Simulation summary

Formula  Space group  Method  Remark  Result  lab value
Ca₂LaTaN₄  Pmn2₁, No. 31  hybrid DFT (HSE06)  -  electronic dielectric constant 5.03; refractive index (RI) 2.24; birefringence Δn 0.114; below-bandgap Fresnel reflectance 0.147; electronic polarizability αe 19.3 Å³ per formula unit  -
Cu₆TaNbS₈  P-4m2, No. 115  DFT (r2SCAN)  -  electronic dielectric constant 5.97; ionic contribution to the dielectric constant 0.30; refractive index (RI) 2.44; birefringence Δn 0.001; below-bandgap Fresnel reflectance 0.176; electronic polarizability αe 49.2 Å³ per formula unit  -
MgGa₂SnO₆  R3, No. 146  hybrid DFT (HSE06)  -  electronic dielectric constant 3.70; refractive index (RI) 1.92; birefringence Δn 0.032; below-bandgap Fresnel reflectance 0.100; electronic polarizability αe 11.8 Å³ per formula unit  -
ilmenite-type calcium stannate  -  hybrid DFT (HSE06)  -  electronic dielectric constant 3.43; refractive index (RI) 1.85; birefringence Δn 0.082; below-bandgap Fresnel reflectance 0.089; electronic polarizability αe 7.14 Å³ per formula unit  -
SeO2  P42/mbc  r2SCAN and r2SCAN+rVV10  -  electronic dielectric constant 3.92; ionic contribution to the dielectric constant 5.98; refractive index (RI) 1.98; birefringence Δn 0.226; below-bandgap Fresnel reflectance 0.108; electronic polarizability αe 5.12 Å³ per formula unit  refractive index 1.76 (at 589 nm), size of the birefringence 0.03 (at 589 nm)
MnSO4  Pnma  r2SCAN+U and HSE06  -  electronic dielectric constant 2.70; ionic contribution to the dielectric constant 6.92; refractive index (RI) 1.64; birefringence Δn 0.008; below-bandgap Fresnel reflectance 0.059; electronic polarizability αe 6.43 Å³ per formula unit  -
iridium triantimonide (IrSb₃)  Im-3, No. 204  DFT (r2SCAN)  -  electronic dielectric constant 19.5; ionic contribution to the dielectric constant 5.64; refractive index (RI) 4.42; birefringence Δn 0.000; below-bandgap Fresnel reflectance 0.398; electronic polarizability αe 20.8 Å³ per formula unit  -
calcium titanate (CaTiO₃)  Pca2₁, No. 29  DFT (r2SCAN)  -  electronic dielectric constant 5.30; lowest zone-centre optical mode frequency 46 cm-1; highest zone-centre vibrational frequency including the LO shift 832 cm-1; mean infrared-active phonon frequency 109 cm-1  CaTiO3 (Pnma): electronic permittivity 6 (300 K)
angelellite (Fe₄O₃(AsO₄)₂)  -  r2SCAN+U and HSE06  -  electronic dielectric constant 4.46; ionic contribution to the dielectric constant 9.51; refractive index (RI) 2.11; birefringence Δn 0.162; below-bandgap Fresnel reflectance 0.128; electronic polarizability αe 24.4 Å³ per formula unit  refractive index 2.2 (angelellite, at 589 nm)
cesium tetrachloroaurate (CsAuCl₄)  C2/c, No. 15  r2SCAN and r2SCAN+rVV10  -  electronic dielectric constant 3.38; ionic contribution to the dielectric constant 1.77; refractive index (RI) 1.84; birefringence Δn 0.247; below-bandgap Fresnel reflectance 0.087; electronic polarizability αe 19.1 Å³ per formula unit  -
lanarkite (monobasic lead sulfate)  -  DFT (r2SCAN)  -  electronic dielectric constant 3.81; ionic contribution to the dielectric constant 20.9; refractive index (RI) 1.95; birefringence Δn 0.104; below-bandgap Fresnel reflectance 0.104; electronic polarizability αe 14.5 Å³ per formula unit  refractive index 2.007 (lanarkite, at 589 nm)
HfZr₂Ni₄Sb₄  I-42m, No. 121  DFT (r2SCAN)  -  electronic dielectric constant 17.8; ionic contribution to the dielectric constant 3.80; refractive index (RI) 4.22; birefringence Δn 0.028; below-bandgap Fresnel reflectance 0.381; electronic polarizability αe 44.6 Å³ per formula unit  -
Sr₂Co(BO₃)₂  C2/m, No. 12  hybrid DFT (HSE06)  -  electronic dielectric constant 3.16; refractive index (RI) 1.78; birefringence Δn 0.089; below-bandgap Fresnel reflectance 0.078; electronic polarizability αe 12.5 Å³ per formula unit  -
boron nitride (BN)  F-43m, No. 216  DFT (r2SCAN)  a coarse k-mesh leaves it low  electronic dielectric constant 4.5  electronic permittivity 4.5
CaBi₆O₄(PO₄)₄  P-1, No. 2  DFT (r2SCAN)  -  electronic dielectric constant 4.18; ionic contribution to the dielectric constant 25.6; refractive index (RI) 2.05; birefringence Δn 0.066; below-bandgap Fresnel reflectance 0.118; electronic polarizability αe 51.5 Å³ per formula unit  -
AgMgF₃  Pnma, No. 62  DFT (r2SCAN)  -  electronic dielectric constant 2.58; ionic contribution to the dielectric constant 5.86; refractive index (RI) 1.61; birefringence Δn 0.003; below-bandgap Fresnel reflectance 0.054; electronic polarizability αe 4.90 Å³ per formula unit  -
CsI3  Pnma  hybrid DFT (HSE06)  -  electronic dielectric constant 4.18; refractive index (RI) 2.05; birefringence Δn 0.530; below-bandgap Fresnel reflectance 0.118; electronic polarizability αe 22.8 Å³ per formula unit  -
MgSiAsP  I2₁2₁2₁, No. 24  hybrid DFT (HSE06)  -  electronic dielectric constant 7.96; refractive index (RI) 2.82; birefringence Δn 0.057; below-bandgap Fresnel reflectance 0.227; electronic polarizability αe 14.7 Å³ per formula unit  -
YWN₃  Pmc2₁, No. 26  hybrid DFT (HSE06)  -  electronic dielectric constant 7.58; refractive index (RI) 2.75; birefringence Δn 0.234; below-bandgap Fresnel reflectance 0.218; electronic polarizability αe 10.6 Å³ per formula unit  -
cesium aluminate (CsAlO₂)  Fd-3m, No. 227  DFT (r2SCAN)  -  electronic dielectric constant 3.08; ionic contribution to the dielectric constant 8.18; refractive index (RI) 1.75; birefringence Δn 0.000; below-bandgap Fresnel reflectance 0.075; electronic polarizability αe 6.55 Å³ per formula unit  -
Sr3BiAs  Pmmn  hybrid DFT (HSE06)  -  electronic dielectric constant 8.34; refractive index (RI) 2.89; birefringence Δn 0.052; below-bandgap Fresnel reflectance 0.236; electronic polarizability αe 30.4 Å³ per formula unit  -
α-nickel molybdate  -  hybrid DFT (HSE06)  -  electronic dielectric constant 4.37; refractive index (RI) 2.09; birefringence Δn 0.093; below-bandgap Fresnel reflectance 0.124; electronic polarizability αe 9.32 Å³ per formula unit  -
MgCd₂Se₂S  Cmc2₁, No. 36  hybrid DFT (HSE06)  -  electronic dielectric constant 5.07; refractive index (RI) 2.25; birefringence Δn 0.018; below-bandgap Fresnel reflectance 0.148; electronic polarizability αe 21.7 Å³ per formula unit  -
BaAu₂GeS₄  I222, No. 23  hybrid DFT (HSE06)  -  electronic dielectric constant 5.83; refractive index (RI) 2.41; birefringence Δn 0.221; below-bandgap Fresnel reflectance 0.172; electronic polarizability αe 29.0 Å³ per formula unit  -